Computed values

- CaF$_{6}$Zn$_{2}$ (P$\bar{3}$1m, No. 162): DFT (r2SCAN) distance to the next valence band 0.00 eV
- HfPt$_{2}$ (I4/mmm, No. 139): PET-OMat-S (machine-learned potential) bulk modulus 190 GPa
- CsNa$_{2}$Te$_{2}$ (P2$_{1}$/m, No. 11): r2SCAN+rVV10 calculated band gap with spin-orbit coupling 0.00 eV
- Ge$_{2}$Ru$_{2}$Sr (I4/mmm, No. 139): PBEsol+SOC density of states within about 0.2 eV of the Fermi level 0.436 states/eV per atom
- RaS$_{3}$Zr (100) surface (Pnma, No. 62): r2SCAN+rVV10 surface energy 0.74 J/m²
- RhSmZn (Pnma, No. 62): DFT (r2SCAN) superconducting temperature at other mu star without 4f moments (0.10) 0.48 K, superconducting temperature at other mu star without 4f moments (0.16) 0.00 K
- Bi$_{2}$PdPt$_{7}$Sb$_{2}$ (I4/mmm, No. 139): DFT (r2SCAN) reflectance (450 nm) 58 %, reflectance (550 nm) 61 %, reflectance (633 nm) 68 %, reflectance (650 nm) 69 %
- elpasolite Cs2NaYBr6 (Fm-3m), holes: r2SCAN + spin-orbit coupling Seebeck coefficient at 300 K (doping 1e+18 per cm³) 655 μV/K, Seebeck coefficient at 300 K (doping 1e+19 per cm³) 457 μV/K, Seebeck coefficient at 300 K (doping 1e+20 per cm³) 268 μV/K, Seebeck coefficient at 300 K (doping 1e+21 per cm³) 112 μV/K
- In$_{3}$La$_{12}$Sn (P4/mmm, No. 123): DFT (r2SCAN) (remark: metallic, and in good metals electrons carry most of the heat) bulk over shear modulus 1.62, longitudinal sound speed 3.17 km/s, transverse sound speed 1.84 km/s, mean sound speed 2.04 km/s, Debye temperature 191 K, minimum lattice thermal conductivity 0.37 W/(m K)
- ordered Mg$_{0.5}$Zn$_{0.5}$Se$_{0.5}$S$_{0.5}$ (P3m1, No. 156), temperature: 300 K: DFT (r2SCAN) frequency below which heat is carried in 100 nm grains (50%) 77 cm-1, frequency below which heat is carried in 100 nm grains (90%) 162 cm-1
- AlBa$_{3}$P$_{3}$ (Cmce, No. 64): r2SCAN and r2SCAN+rVV10 electronic permittivity 7.77, ionic permittivity 11.9, refractive index 2.79, birefringence 0.129, reflectance below the gap 0.223, electronic polarisability 35.0 Å³ per formula unit
- NaNbRb$_{2}$S$_{4}$ (P$\bar{1}$, No. 2): r2SCAN+rVV10 electrons per atom (filled shells, Rb 4p) 6.0, band centre from the valence band top (filled shells, Rb 4p) -10.04 eV, electrons per atom (filled shells, Nb 4d) 3.9, electrons per atom (filled shells, S 3p) 4.8, band centre from the valence band top (filled shells, S 3p) -1.57 eV
- tetragonal BaZrN$_{2}$(001) with a tetragonal ZnGa$_{2}$Te$_{4}$(100) overlayer: r2SCAN+rVV10 work of separation 0.55 J/m², shortest distance across 2.17 Å, interface dipole 3.26 eV
- Zn3SbBr3 (Pm): r2SCAN+rVV10 electron effective mass 0.27 electron masses
- amorphous As8Te60S32: r2SCAN+rVV10 (remark: a learned potential made the glass; this method failed its lab check; its conductivities tend to be low) Allen-Feldman thermal conductivity (100 K) 0.135 W/(m K), Allen-Feldman thermal conductivity (150 K) 0.140 W/(m K), Allen-Feldman thermal conductivity (200 K) 0.143 W/(m K), Allen-Feldman thermal conductivity (250 K) 0.144 W/(m K), Allen-Feldman thermal conductivity (400 K) 0.145 W/(m K), Allen-Feldman thermal conductivity (500 K) 0.145 W/(m K)
- As$_{2}$BaNi$_{2}$O$_{8}$ (R$\bar{3}$, No. 148): hybrid DFT (HSE06) calculated least direct gap 4.89 eV
- Cl$_{8}$Pb$_{2}$TlY (P2/m, No. 10): r2SCAN shifted to the HSE06 gap + spin-orbit coupling refractive index at long wavelengths 1.94, electronic permittivity 3.78, refractive index at 589 nm 2.01, birefringence at long wavelengths 0.065, birefringence at 589 nm 0.069, Abbe number 19
- AgAl$_{8}$ (I4/mmm, No. 139): DFT (r2SCAN) volume 16.1 Å³ per atom
- MnSb2O6 (C2/m): hybrid DFT (HSE06) sizes of the largest moments within atomic spheres (Mn) 4.08 μB; vs experimental value: MnSb2O6 (P321): ordered moment = 4.12 μB (for Mn, 6 K, neutron powder diffraction)
- AgCu$_{4}$In (Cmmm, No. 65): DFT (r2SCAN) lowest optical phonon at the zone centre (negative if imaginary) -25.58 cm⁻¹
- C$_{2}$H$_{5}$LiO$_{2}$ (Pbca, No. 61): hybrid DFT (HSE06) calculated band gap 6.69 eV
- Ca$_{2}$MnO$_{4}$ (Cmce, No. 64): DFT (r2SCAN) mean spins with what they induce (Mn) 2.94 μB
- Br$_{8}$Mg$_{3}$Sr (R$\bar{3}$m, No. 166): r2SCAN+rVV10 energy above hull 57 meV/atom, cohesive energy 3.43 eV/atom, density 3.79 g/cm³
- Eu$_{3}$O$_{6}$Si (Cmc2$_{1}$, No. 36): DFT (r2SCAN) states at the Fermi level per eV per atom of its element (Eu 5d) 0.044, states at the Fermi level per eV per atom of its element (Eu 4f) 3.05, states at the Fermi level per eV per atom of its element (Si 3p) 0.009, states at the Fermi level per eV per atom of its element (O 2p) 0.075